Laboratory data

[experimental] SrSnP2O8 (C2/c, Z = 4, 293 K, diffraction): volume of the conventional unit cell = 634.9 Å³
[experimental] LiAlO2 (Pna21, Z = 4): volume of the conventional unit cell = 163 Å³
[experimental] Cs2As4Pd3O14 (P4/n, 92 atoms per cell, 295 K, diffraction): volume of the conventional unit cell = 1576 Å³
[experimental] Na2B2Se7 (C2/c, 44 atoms per cell, diffraction): volume of the conventional unit cell = 1036 Å³
[experimental] TeH6C4N2Cl4 (P-1, 34 atoms per cell, 123 K, diffraction): volume of the conventional unit cell = 555.5 Å³
[experimental] EuAgAs (P63/mmc, 6 atoms per cell): volume of the conventional unit cell = 143.2 Å³
[experimental] BiPd3 (Pmma, 16 atoms per cell, cell quoted from ICSD entry 58839): volume of the conventional unit cell = 267.7 Å³
[experimental] C4H4I (P21/c, Z = 4, 89 K, diffraction): volume of the conventional unit cell = 465 Å³
[experimental] NaAgN2O4 (F222, 64 atoms per cell, diffraction): volume of the conventional unit cell = 916.5 Å³
[experimental] CuH12Br4N2O2 (P-421m, Z = 2, 20 K, diffraction): volume of the conventional unit cell = 510.7 Å³
[experimental] LiMgN (F-43m, 12 atoms per cell, experimental value quoted from Kuriyama and co-workers): volume of the conventional unit cell = 121.7 Å³
[experimental] NaLuO2 (α-NaFeO2 type, R-3m, hexagonal axes, Z = 3): volume of the conventional unit cell = 157.7 Å³
[experimental] HgTe (F-43m, 8 atoms per cell): volume of the conventional unit cell = 268.7 Å³
[experimental] Pu2O2Se (La2O3 type, P-3m1, Z = 1): volume of the conventional unit cell = 94.79 Å³
[experimental] Ba3LiOs2O9 (P63/mmc, Z = 2, diffraction): volume of the conventional unit cell = 412.5 Å³
[experimental] YbPrSe3 (Cmcm, 20 atoms per cell, diffraction): volume of the conventional unit cell = 517.2 Å³